{"formula": "GaB3P4", "sg": "No. 215", "xc": "r2SCAN+D3(BJ)", "cell volume per atom [Å³ per atom]": 13.6}
{"formula": "MgSrGe2O6", "sg": "No. 15", "xc": "HSE06", "cell volume per atom [Å³ per atom]": 12.6}
{"formula": "SnZnNi2", "sg": "No. 225", "xc": "PBE", "cell volume per atom [Å³ per atom]": 13.9}
{"formula": "Be3Cu", "sg": "No. 139", "xc": "r2SCAN", "cell volume per atom [Å³ per atom]": 8.8}
{"formula": "Li4Hg", "sg": "I4/m", "xc": "r2SCAN", "cell volume per atom [Å³ per atom]": 17.7}
{"formula": "FeBiSr2O6", "sg": "No. 155", "xc": "r2SCAN+U", "cell volume per atom [Å³ per atom]": 13.4}
{"formula": "B20 rhodium silicide", "sg": "No. 198", "xc": "r2SCAN", "cell volume per atom [Å³ per atom]": 12.8, "expt.": "RhSi (P21/c): volume 13.04 Å³/atom (diffraction)"}
{"formula": "C15 Laves phase Rh2Ba", "xc": "PET-OMat-S (machine-learned potential)", "cell volume per atom [Å³ per atom]": 21.0}